## SnSi<sub>7</sub>C<sub>3</sub>Ge<sub>5</sub> [R3m], +2.25% shear strain between [1-100] and [11-20]
PET-OMat-S (machine-learned potential) results
strain energy: 1.374 meV/atom
shear stress: 1.092 GPa

## Nb<sub>2</sub>FeSi<sub>2</sub> [Immm]
r2SCAN results
volume-specific absorption cross-section σ<sub>abs</sub>/V of a small sphere in H₂O (400–700 nm): 12 μm²/μm³
volume-specific absorption cross-section σ<sub>abs</sub>/V of a small sphere in H₂O (700–1350 nm): 5.0 μm²/μm³

## Na<sub>4</sub>TeO<sub>5</sub> [I4], -0.5% biaxial strain in the (110) plane
HSE06 results
average volume per atom: 12.8 Å^3/atom
experiment: unstrained Na4TeO5 (P-1): volume 11.88 Å³/atom (diffraction)

## CrSbSe [P2<sub>1</sub>3]
r2SCAN results
minimum chromium–selenium bond distance d<sub>min</sub>: 2.60 Å
minimum antimony–selenium bond distance d<sub>min</sub>: 2.64 Å

## SrB2O4 [Cc]
r2SCAN results
principal component of the electric field gradient at the strontium site: -7.47 ×10²¹ V/m²
asymmetry parameter η of the Sr EFG tensor: 0.50
magnitude of C<sub>Q</sub>(Sr): 55.1 MHz
highest NQR transition frequency for Sr: 9.00 MHz

## YNi4In6 [I-42m]
r2SCAN with the coupling to phonons results
r2SCAN electronic specific heat coefficient γ, including any spin-orbit correction: 7.87 mJ/(mol K²)

## RbCoBiCl6 [P312], spins alternating (0001) planes
r2SCAN results
net magnetization: 0.00 Bohr magnetons per atom

## Ac<sub>2</sub>GeCl<sub>2</sub> [P-3m1], at 600 K
r2SCAN+rVV10 results
single-grain lattice thermal conductivity κ<sub>l</sub> (a axis, 100 nm grain): 1.1 W/m-K
lattice thermal conductivity along the b axis within a single 100 nm grain: 1.1 W/m-K
lattice thermal conductivity along the c axis within a single 100 nm grain: 0.72 W/m-K

## spinel copper cobalt sulfide
r2SCAN results
plasma energy: 2.52 eV
root-mean-square Fermi velocity: 2.43 ×10⁵ m/s
resistivity–mean free path product (ρλ): 20.2 ×10⁻¹⁶ Ω m²

## Nb<sub>2</sub>Mn<sub>3</sub>Rh [P6<sub>3</sub>/mmc]
r2SCAN results
D(E) averaged from about 0.4 eV below to about 0.4 eV above E<sub>F</sub>: 1.006 states/eV per atom

## MnVP2O7 [C2]
r2SCAN+U results
vibrational free energy at 50 K: 90 meV/atom
vibrational free energy at 100 K: 89 meV/atom
vibrational free energy at 200 K: 81 meV/atom
vibrational free energy at 298 K: 67 meV/atom
vibrational free energy at 600 K: -7 meV/atom
vibrational free energy at 1000 K: -157 meV/atom

## Fr<sub>2</sub>AgInF<sub>6</sub> [Fm-3m]
HSEsol results
theoretical E<sub>g</sub> (direct): 4.00 eV
theoretical density: 6.98 g/cc
decomposition energy ΔE<sub>d</sub> (compound minus competing phases): -32 meV/atom

## Mn<sub>8</sub>Co [I4/mmm]
PBEsol+DMFT at 600 K with a fixed double counting results
smaller of the magnetic-ion shares of the valence and conduction band edge states in DMFT, taken as 0 when no gap exists or a wide band sets it: 0.00 %

## Sc<sub>3</sub>SbSe<sub>2</sub>Te<sub>4</sub> [Pm]
MACE-MPA-0+D3(BJ) (machine-learned potential) results
lowest Γ-point phonon frequency excluding acoustic modes (imaginary reported as negative): 52.11 1/cm

## Sc<sub>6</sub>AlN<sub>7</sub> [Immm], +0.8% biaxial strain in the (001) plane
PBEsol results
lowest Γ-point phonon frequency excluding acoustic modes (imaginary reported as negative): -57.92 1/cm

## Ge₂Rh₂U [I4/mmm], +1.6% uniaxial strain along [100]
PBEsol results
D(E) averaged from about 0.4 eV below to about 0.4 eV above E<sub>F</sub>: 1.601 states/eV per atom
highest spin magnetic moment among all atomic sites: 1.963 μB
strain energy: 1.256 meV/atom
uniaxial stress σ (positive in tension): 1.671 GPa

## cinnabar (HgS) [P3121]
r2SCAN+rVV10 results
average volume per atom: 23.8 Å^3/atom
experiment: volume 23.55 Å³/atom (diffraction)

## Fe<sub>2</sub>AlO<sub>4</sub> [P4<sub>1</sub>22]
r2SCAN+U results
elastic stiffness constant C<sub>11</sub>: 319 GPa
elastic stiffness constant C<sub>12</sub>: 105 GPa
elastic stiffness constant C<sub>13</sub>: 162 GPa
elastic stiffness constant C<sub>33</sub>: 223 GPa
elastic stiffness constant C<sub>44</sub>: 108 GPa
elastic stiffness constant C<sub>66</sub>: 50.0 GPa

## K<sub>2</sub>AuBi [Cmcm]
r2SCAN+D3(BJ) results
ε<sub>s</sub>: 13.9

## Ga2Te3 [Cc], Sn on Ga's site, site 4a at 0.03 0.25 0.5
DD-RSH-CAM results
(+/0) thermodynamic transition level above the valence band edge: 0.92 eV
(+/0) thermodynamic transition level below the conduction band edge: 0.57 eV
(0/-) thermodynamic transition level above the valence band edge: 0.93 eV
(0/-) thermodynamic transition level below the conduction band edge: 0.56 eV

## Cd<sub>3</sub>BeS<sub>4</sub> [I-42m], vacancy on the cadmium sublattice (V<sub>Cd</sub>), site 2a at 0 0 0, in the growth that favours it most
r2SCAN with HSE06 band edges results
formation energy in the +4 charge state with the Fermi level at the valence band maximum: 0.86 eV
formation energy in the +2 charge state with the Fermi level at the valence band maximum: 0.85 eV
formation energy in the +1 charge state with the Fermi level at the valence band maximum: 2.10 eV
formation energy in the 0 charge state with the Fermi level at the valence band maximum: 2.80 eV
formation energy in the -1 charge state with the Fermi level at the valence band maximum: 3.15 eV
formation energy in the -2 charge state with the Fermi level at the valence band maximum: 4.47 eV

## TaAl3 on 4H-SiC(000-1)
r2SCAN results
interface energy per unit area: 1.68 J/m^2

## V1.25Fe0.75O3 [R-3c], random alloy
r2SCAN+U results
⟨d<sub>NN</sub>(V–O)⟩: 2.02 Å
⟨d<sub>NN</sub>(Fe–O)⟩: 2.05 Å

## interface between NiSi and diamond (111)
r2SCAN with HSE06 band edges results
remark: this method failed its lab check
Schottky barrier Φ<sub>n</sub>: 4.66 eV
Schottky barrier Φ<sub>p</sub>: 0.64 eV

## EuAl2Cl8 [P2/c]
r2SCAN+rVV10 and HSE06 results
maximum polar LO phonon wavenumber: 544 1/cm

## Ni5RuRh4 [C2/m]
r2SCAN+SOC results
anisotropy constant K: 1.15 MJ/m³
magnetocrystalline anisotropy energy: 0.088 meV per magnetic atom
anisotropy field: 4.1 T
magnetic hardness parameter √(K/(μ₀M_s²)): 1.70
theoretical (BH)_max: 99 kJ/m³
spin magnetization μ₀M: 0.70 T

## LaRuPdSi2 [I-4m2]
r2SCAN results
optical reflectivity R at 450 nm: 42 %
optical reflectivity R at 550 nm: 48 %
optical reflectivity R at 633 nm: 54 %
optical reflectivity R at 650 nm: 54 %

## BaB<sub>4</sub>O<sub>7</sub> (barium tetraborate) [Pmn2<sub>1</sub>]
r2SCAN results
E<sub>hull</sub>: 0.0 meV/atom
cohesive energy per atom: 6.70 eV/atom
theoretical density: 4.56 g/cc
experiment: BaB4O7 (monoclinic, P21/c): density 3.57 g/cm³ (single crystal)

## Ni<sub>2</sub>ZnGa [Fm-3m]
r2SCAN results
remark: metallic, and in good metals electrons carry most of the heat
ratio of bulk modulus to shear modulus: 4.19
compressional wave velocity: 5.08 km/s
sound velocity v<sub>T</sub> (shear mode): 2.16 km/s
average sound velocity: 2.44 km/s
Debye temperature: 320 K
minimum lattice thermal conductivity κ<sub>min</sub>: 1.0 W/m-K

## Mg<sub>3</sub>Al [Pm-3m]
r2SCAN results
formation energy from the elements: 0.01 eV/atom

## LiCaRhH<sub>6</sub> [F-43m]
r2SCAN+SOC results
valence-band spin splitting: 0.00 meV
conduction-band spin splitting Δ<sub>c</sub>: 0.00 meV

## monoclinic LiNO₂·H₂O [P2₁/c, No. 14]
r2SCAN+D4 results
shear modulus μ: 9 GPa
Young's modulus E: 25 GPa